Crystal & Symmetry & System & observed & Functional & Calculated bandgap [eV] \\
\hline
La₆In₂SnGe & F222, orthorhombic & - & - & HSE06 & 0.00 \\
TiW₆Ga & Amm2, orthorhombic & - & - & r2SCAN+SOC & 0.00 \\
TlBaVF6 & P3m1 & - & - & HSE06 & 3.63 \\
TlAg2ScF6 & R-3 & - & - & HSE06 & 5.18 \\
NaSb₅O₈ & P-1, triclinic & - & - & HSE06 & 3.64 \\
PdSe₂S₄Cl₂ & P-1, triclinic & - & - & HSE06 & 2.30 \\
RbTl₂InBr₄ & P2/m, monoclinic & - & - & HSE06 & 2.52 \\
TiCu₂Zn & F-43m, cubic & - & - & HISS & 0.00 \\
CdHOBr & P6₃mc, hexagonal & (0001) biaxial strain, ε = +1.5% & - & HISS & 3.52 \\
scheelite LuVO₄ & - & (001) biaxial strain, ε = +1.6% & unstrained LuVO4 (I41/amd): band gap = 3.87 eV (luminescence excitation spectra) & DD-RSH-CAM & 5.51 \\
InAlSb₂ & P-4m2, tetragonal & - & - & GW (G0W0@r2SCAN) & 1.39 \\
Pt2Cu2Au3 & P-1 & - & - & r2SCAN & 0.00 \\